First-principles data

Within DFT-LDA, an isolated sheet of InScSTe2 (in-plane εxx = εyy = +2%) is found to have an energy relative to the unstrained cell of 7.209 meV/atom and a mean in-plane stress, positive in tension of 2.075 N/m. Within r2SCAN meta-GGA, Co2HTeO6 in P2_1, #4 is found to have a density of 5.81 g/cm³, an energy above competing phases of 74 meV/atom and a cohesive energy of 4.23 eV/atom. Within HSE06 hybrid DFT, SnSe (tin selenide) in Ama2, #40 is found to have a calculated least direct gap of 1.37 eV. In experiments on SnSe (Pnma), the smallest direct gap is 1.3 eV (bulk). Within r2SCAN+SOC, Nb2ZrCN2 in P3m1, #156 is found to have a density of states within about 0.2 eV of the Fermi level of 0.426 states/eV per atom. Within MEAM (force field), body-centered cubic lithium (initial structure: BCC) is found to have a volume of 22.0 Å³ per atom. Experimentally, Li (Im-3m) has a volume of 21.63 Å³/atom (293 K, diffraction). Within r2SCAN meta-GGA, ThNCl (thorium nitride chloride) in P4/nmm, #129 is found to have a volume of 19.5 Å³ per atom. Within r2SCAN meta-GGA, SrSn3 in I4mm, #107 is found to have a magnetic moment of 0.00 μB per atom. Tl2MgSi3Se8 in C2/c, #15 was studied in r2SCAN+rVV10, where its volume equals 27.2 Å³ per atom. BaTa2O6 (barium metatantalate) in Pbam, #55 was studied in WC, where its calculated widest gap near the Fermi level equals 2.870 eV and its calculated gap between filled and empty levels equals 2.870 eV. When BaTa2O6 (orthorhombic) is measured, the band gap is 4.1 eV. Within PET-OMAD-S (machine-learned potential), rosiaite-type strontium metaantimonate is found to have an elastic constant C44 of 37.76 GPa, a Poisson's ratio (Hill average) of 0.292, a longitudinal speed of sound in a polycrystal of 5.307 km/s, a transverse speed of sound in a polycrystal of 2.877 km/s and an elastic Debye temperature of 391.4 K. Within r2SCANh, Na8Li3Au5O8 in Amm2, #38 is found to have a calculated band gap of 2.93 eV. zinc blende ZnSe in F-43m, #216 was studied in DFT (PBE), where its hole mass (harmonic mean over directions) equals 0.220 m_e. Experiment gives it a hole mass of 0.6 m_e (density-of-states).